crystal	space group	system	measured	theory	remark	result
Ba$_2$CeBiO$_6$	R$\bar{3}$	-	-	DFT-r2SCAN	-	Bi–O nearest-neighbor distance 2.23 Å; Ce–O nearest-neighbor distance 2.23 Å; Ba–O nearest-neighbor distance 2.72 Å
Ba$_3$Ga$_2$Se$_6$	C2/c	-	-	r²SCAN+rVV10	-	max. phonon frequency 291 1/cm; zone-center wavenumber ν$_{LO}$ of the highest longitudinal mode 291 1/cm
CaAg2As2	I4/mmm	-	-	DFT-r2SCAN	-	unscreened Drude ħω_p 3.82 eV; minimum Drude plasma frequency over polarization directions 3.46 eV; lowest plasmon energy 13.95 eV; plasmonic quality factor −ε$_1$/ε$_2$ at 633 nm 0.10; solar-weighted absorptance of an optically thick sample 54 %; luminous transmittance T$_{lum}$ for a 10 nm thin film 39 %
NiOsF6	R-3	-	-	DFT-HSE06	-	calculated smallest direct band-gap energy E$_g$,dir 2.26 eV
ordered MgS$_{0.2}$Se$_{0.8}$	I4/mmm	biaxially strained by +1.5% in the (001) plane, cell otherwise fixed	-	DFT-r2SCAN	-	calculated bandgap 2.52 eV
Ni$_2$Sc$_3$B$_2$N$_3$	I4/mmm	-	-	DFT-r2SCAN	-	unscreened Drude ħω_p 3.95 eV; minimum Drude plasma frequency over polarization directions 2.82 eV; lowest plasmon energy 11.63 eV; solar-weighted absorptance of an optically thick sample 58 %; luminous transmittance T$_{lum}$ for a 10 nm thin film 46 %; width of the hyperbolic region 0.00 eV
MgHfGa$_6$	P4/mmm	-	-	DFT-r2SCAN	-	ρλ product along the least favorable axis 12.2 ×10⁻¹⁶ Ω m²
Ba$_2$Mg$_2$Al$_{15}$	R$\bar{3}$m	-	-	DFT-r2SCAN	-	width of the hyperbolic region 0.00 eV; absorptive part ε$_2$ of the interband dielectric function averaged from 800 to 2500 nm 84
Sm$_3$BeCrS$_7$	P6$_3$	temp. 300 K	-	DFT-r2SCAN	-	κ$_L$,a 1.8 W/m·K; b-axis lattice thermal conductivity 1.8 W/m·K; lattice thermal conductivity along the c axis 3.9 W/m·K
caesium bromate	R3m	n-type carriers	-	HSE06 + spin-orbit coupling	-	maximum power factor per unit relaxation time (PF/τ) at 300 K 6.2 ×10¹⁰ W/(m K² s); maximum power factor per unit relaxation time (PF/τ) at 600 K 22 ×10¹⁰ W/(m K² s); maximum power factor per unit relaxation time (PF/τ) at 900 K 43 ×10¹⁰ W/(m K² s)
Ni$_2$GaSi	P4/mmm	-	-	DFT-HSE06	-	density of electronic states g(E) within roughly 0.2 eV on either side of the Fermi level 0.175 states/eV per atom; ⟨v$_F$⟩ 10.52 10⁵ m/s
Cs2PdPt3O6	R-3m	-	-	DFT-r2SCAN	-	electron effective mass in the ab plane 2.2 m₀; electron effective mass along c 12 m₀
Mg$_2$AgZn$_{16}$	R3m	-	-	DFT-r2SCAN	-	average Bader charge of Mg 1.60 e; average Bader charge of Ag -0.43 e; average Bader charge of Zn -0.17 e
AsSeCl	P3m1	-	-	r²SCAN0	-	calculated minimum direct band gap 2.414 eV
YSn$_2$	Cmcm	-	-	DFT-r2SCAN	-	Fermi-level DOS projected onto Y 4d orbitals (per eV per Y atom) 0.50; Fermi-level DOS projected onto Sn 5s orbitals (per eV per Sn atom) 0.035; Fermi-level DOS projected onto Sn 5p orbitals (per eV per Sn atom) 0.28
Pd$_2$Pt$_2$Au$_3$	C2/m	-	-	DFT-r2SCAN	-	absorptive part ε$_2$ of the interband dielectric function averaged from 800 to 2500 nm 65
caesium tetrachloromercurate	Pnma	-	-	r²SCAN+rVV10	-	VB1–VB2 splitting 0.00 eV
double perovskite Sr$_2$InSbO$_6$	-	-	optical gap = 4.0 eV (roughly, leaving aside a weak absorption at lower energies, at room temperature, by diffuse reflectance, on a powder)	PBE0	-	calculated widest gap in the density of states around E$_F$ 4.286 eV; calculated energy gap between occupied and unoccupied states 4.286 eV
MnSbSe$_2$	P2$_1$/m	-	-	r²SCAN+rVV10	-	max. atomic-sphere spin moment m$_s$ 3.79 μ_B
Ti2Mo3Si4	P21/c	(100) surface, 12.3 Å film	-	HSE12s+SOC	-	calculated bandgap 0.00 eV
Mg$_2$GaNbN$_4$	Pmn2$_1$	-	-	r²SCAN shifted to the HSE06 gap	-	photon energy at which the direct absorption coefficient reaches 1 μm⁻¹ 4.55 eV; calculated absorption onset relative to the band gap 0.39 eV; photon energy at which the direct absorption coefficient reaches 10 μm⁻¹ 4.90 eV; absorption coefficient at 589 nm from direct transitions 0.00 per μm; theoretical maximum power conversion efficiency of a 0.5 μm thick solar cell from direct absorption 0.0 %
MgHfPd$_2$	Cmmm	-	-	PET-MAD-S 1.6 (machine-learned potential)	-	V/N 17.4 Å³ per atom
Mg2B2O5	P-1	(10-2) surface, ending in O over O and Mg2B2O, from the bulk band edges	-	DFT-r2SCAN	-	surface electron affinity (EA) 0.79 eV
Rb3Ca2VMo2O12	Cc	-	-	DFT-r2SCAN	-	formation energy per atom -2.61 eV/atom
interface between AuAl$_2$ and AlN(000$\bar{1}$)	-	-	-	DFT-r2SCAN	-	interfacial energy 1.90 J/m²
TaVC$_2$	R$\bar{3}$m	-	-	DFT-r2SCAN	-	density of states at the Fermi level with spin-orbit coupling 0.35 per eV per atom; cohesive energy including spin-orbit coupling 7.43 eV/atom
Y$_6$GeBi$_2$Te$_3$	C2/m	-	-	r²SCAN+rVV10	-	Fermi-level DOS projected onto Te 5p orbitals (per eV per Te atom) 0.065
chalcopyrite cadmium germanium diarsenide	I$\bar{4}$2d	native germanium interstitial	-	r²SCAN+rVV10 with HSE06 band edges	further charges may be stable	(2+/+) charge transition level above the VBM 0.51 eV; (2+/+) charge transition level below the CBM 0.01 eV; (+/0) charge transition level above the VBM 0.52 eV; (+/0) charge transition level below the CBM 0.00 eV
Hf$_2$Ag	I4/mmm	V at infinite dilution	-	DFT-r2SCAN	it replaces Ag	enthalpy of solution at saturation 0.49 eV; volume change -0.6 Å³ per solute atom; magnetic moment of the solute atom 2.6 μ_B
SrFeN3	Cmcm	-	-	DFT-r2SCAN	-	number of electrons in occupied 3d states per Fe atom 6.2; occupied Fe 3d band center relative to the valence band maximum -3.56 eV; number of electrons in occupied 2p states per N atom 3.8; occupied N 2p band center relative to the valence band maximum -5.21 eV
Föppl-structure dilithium peroxide	-	-	optical gap = 3.0 eV (powder, 295 K, UV/Vis diffuse reflectance)	SCAN+rVV10	-	calculated widest gap in the density of states around E$_F$ 2.826 eV; calculated energy gap between occupied and unoccupied states 2.826 eV
Rb$_2$Ag$_2$ThS$_4$	C2/m	-	-	r²SCAN+rVV10	-	VB1–VB2 splitting 0.42 eV